Calculated properties

DFT-r2SCAN predicts that Al3IrZr3 in Cmcm has an average Bader volume of Zr of 16.7 Å^3, an average Bader volume of Ir of 30.6 Å^3 and an average Bader volume of Al of 16.1 Å^3.
DFT-HSE06 predicts that ZnCoAuHf in F-43m (remark: not the ground state) has an average volume per atom of 16.2 A^3/atom.
r²SCAN+rVV10 gives Sn3RaS4 in Pm an energy above the ground-state hull of 57 meV per atom, a cohesive energy (E_coh) of 3.99 eV atom⁻¹, a crystallographic density Dx of 5.40 g/cm3 and a formation energy with SOC of -0.941 eV atom⁻¹.
DFT-r2SCAN predicts that AlLi5O4 in Pbca has a mean Bader effective charge QB of Li of 0.88 e, a mean Bader effective charge QB of Al of 2.53 e and a mean Bader effective charge QB of O of -1.74 e.
DFT-r2SCAN gives glassy (Ta2O5)0.46(SiO2)0.54 (remark: a learned potential made the glass) a static dielectric constant of 11.593.
r²SCAN+rVV10 predicts that Zn4GeTe5 in P3m1 (temperature: 300) has a lattice thermal conductivity along the most conductive direction at room temperature (BTE, r2SCAN) of 5.03 W m⁻¹ K⁻¹, a r2SCAN-BTE orientationally averaged lattice thermal conductivity at room temperature in the isotopically pure limit of 4.28 W m⁻¹ K⁻¹, a four-phonon contribution to the total scattering rate of heat-carrying phonons at room temperature (BTE, r2SCAN) of 12.6 %, a phonon mean-free-path at a normalised accumulated thermal conductivity of 0.5 at room temperature (Peierls–Boltzmann equation, r²SCAN) of 47.9 nm, a phononic thermal conductivity κph parallel to the crystallographic a axis at room temperature from the BTE at the r2SCAN level of 5.03 W m⁻¹ K⁻¹ and a r2SCAN lattice thermal conductivity κL in the b direction at room temperature from the phonon Boltzmann equation of 5.03 W m⁻¹ K⁻¹.
DFT-PBEsol predicts that half-Heusler BiPtSc (remark: without LO-TO splitting) has a highest optical phonon frequency at Γ of 202 cm^-1.
DFT-r2SCAN gives ordered K1.5Na0.5ZnSn in Pm a hole effective mass at 15° from the c axis of 0.48 mₑ, a hole mass along the b-axis of 0.99 mₑ and a hole mass 15° off the bc-plane normal of 3.6 mₑ.
MACE-MPA-0+D3(BJ) (machine-learned potential) gives SnWMoS6 in Cm (+1% uniaxial strain along [010]) (remark: without LO-TO splitting) a highest optical phonon frequency at Γ of 406 cm^-1.
r²SCAN+rVV10 gives NiTeSe4 in C2/m an incompressibility of 41 GPa.
r²SCAN with HSE06 band edges gives a V_O center in pyroxene ZnCaGe2O6 (Wyckoff site 8f, x = 0.14, y = 0.26, z = 0.66, optimal growth conditions for forming this defect) (remark: further charges may be stable) a formation energy (charge +2, Fermi level at VBM) of -4.31 eV, a formation energy (charge +1, Fermi level at VBM) of -1.28 eV and a formation energy (charge 0, Fermi level at VBM) of 0.50 eV.
DFT-r2SCAN gives ordered Cd0.5Zn0.5S in Cm (calculated at 300 K) a median mean free path of heat-carrying phonons of 140 nm, a median group velocity of heat-carrying phonons of 2.2 km/s and a median lifetime of heat-carrying phonons of 58 ps.
DFT-r2SCAN gives Cu4Ni3Hf2 in C2/m a Fermi-level density of states of 0.36 per eV per atom.
As measured, RhAgO2 (R-3m) has a band gap of 1.7 eV (powder, diffuse reflectance). DFT-r2SCAN predicts that RhAgO2 in P63/mmc has a r2SCAN gap without SOC of 0.89 eV.
DFT-r2SCAN predicts that Ag9YCa2 in R-3m has an Ag–Ag nearest-neighbor distance of 2.78 Å, a closest Ca–Ag contact distance of 3.22 Å and a closest Y–Ag contact distance of 3.23 Å.
DFT-r2SCAN predicts that Ga3Co5 in Cmmm has a normalized volume derivative of the magnetic moment, (V/M)(dM/dV) of 0.69 and a B of 189 GPa.
r²SCAN-L predicts that ordered K0.25Rb0.75I in Cmmm has an average volume per atom of 48.0 A^3/atom.
DFT-r2SCAN gives Zn6FeMn in P4/mmm a Mn 3d orbital occupancy per atom of 5.9, an occupied Mn 3d band center relative to the Fermi level of -2.73 eV, a Fe 3d orbital occupancy per atom of 7.0, an occupied Fe 3d band center relative to the Fermi level of -2.37 eV, a Zn 3d orbital occupancy per atom of 10 and an occupied Zn 3d band center relative to the Fermi level of -7.67 eV.
DFT-r2SCAN predicts that Fe7Nb2Ta4 in R-3m has a product of resistivity and electron mean free path along the least favourable axis of 45.4 ×10⁻¹⁶ Ω m².
DFT-r2SCAN predicts that MnZr2Hf3 in Cmmm has a principal component of the electric field gradient at the zirconium site of 7.38 ×10²¹ V/m², an EFG asymmetry (Zr) of 0.56, a Zr quadrupolar coupling magnitude of 31.4 MHz, a frequency of the uppermost Zr NQR line of 8.94 MHz, a principal component of the electric field gradient at the manganese site of 2.82 ×10²¹ V/m² and an EFG asymmetry (Mn) of 0.14.
DFT-r2SCAN gives Li3BP2O8 in P-1 (at 300 K) a phononic part of the thermal conductivity for heat flow along the crystallographic a axis of 3.2 W m⁻¹ K⁻¹, a lattice thermal conductivity along [010] of 3.1 W m⁻¹ K⁻¹ and a lattice thermal conductivity along the c axis of 3.0 W m⁻¹ K⁻¹.
DFT-r2SCAN predicts that PbGeB2O6 in R-3 has an average volume per atom of 11.0 A^3/atom.
DFT-r2SCAN gives Al2GeS4 in C2/m an energy above the ground-state hull of 96 meV per atom, a cohesive energy (E_coh) of 4.15 eV atom⁻¹ and a crystallographic density Dx of 3.15 g/cm3.
DFT-r2SCAN gives InHf2Mg in P4/mmm a perceptual lightness L* of 75, a CIELAB a* of 1, a b* of 0.00 and a metric chroma C*ab of 1.
r²SCAN+U gives 12R-Mn3CeBa4O12 a second-order elastic constant C11 of 206 GPa, a second-order elastic constant C12 of 77.2 GPa, a second-order elastic constant C13 of 79.7 GPa, a second-order elastic constant C33 of 235 GPa, a second-order elastic constant C44 of 22.5 GPa and a second-order elastic constant C14 of 0.0 GPa.
MEAM (force field) gives Al3Pt2 in P-3m1 (uniaxial strain ∥ [0001]: +1.2%) a min. optical phonon freq. at Γ (imag. as negative) of 137.2 cm^-1.
r²SCAN+rVV10 gives Tl3K2Br5 in C2/m an energy above the ground-state hull of 66 meV per atom, a cohesive energy (E_coh) of 2.93 eV atom⁻¹, a crystallographic density Dx of 5.13 g/cm3 and a formation energy with SOC of -1.249 eV atom⁻¹.
DFT-PBEsol gives B3PAsSb in Cm (uniaxial strain ∥ [100]: -0.8%) a strain energy of 0.916 meV per atom and an applied uniaxial stress (σ > 0 for tension) of -2.537 GPa.
DFT-r2SCAN gives Ni9Al2Sn in P4/mmm a bare Drude plasma energy of 3.20 eV, a minimum unscreened ħω_p over polarizations of 2.90 eV, a lowest-energy plasmon of 18.20 eV, a −Re(ε)/Im(ε) at a wavelength of 633 nm of 0.52, a fraction of incident sunlight absorbed by an opaque specimen of 34 % and a luminous transmittance of a 10 nm thick film of 21 %.
DFT-r2SCAN predicts that Pd2AuAl3 in P4/mmm has an average Bader volume of Pd of 22.0 Å^3, an average Bader volume of Au of 24.3 Å^3 and an average Bader volume of Al of 6.8 Å^3.
DFT-r2SCAN predicts that InPdPt2 in I-4m2 has a mean Bader effective charge QB of Pt of -0.44 e, a mean Bader effective charge QB of Pd of -0.13 e and a mean Bader effective charge QB of In of 1.01 e.
DFT-r2SCAN gives Pt3PdFe2 in Fddd a principal component of the electric field gradient at the iron site of 1.01 ×10²¹ V/m², an EFG asymmetry (Fe) of 0.36, a principal component of the electric field gradient at the palladium site of -3.65 ×10²¹ V/m², an EFG asymmetry (Pd) of 0.70, a Pd quadrupolar coupling magnitude of 58.3 MHz and a frequency of the uppermost Pd NQR line of 16.2 MHz.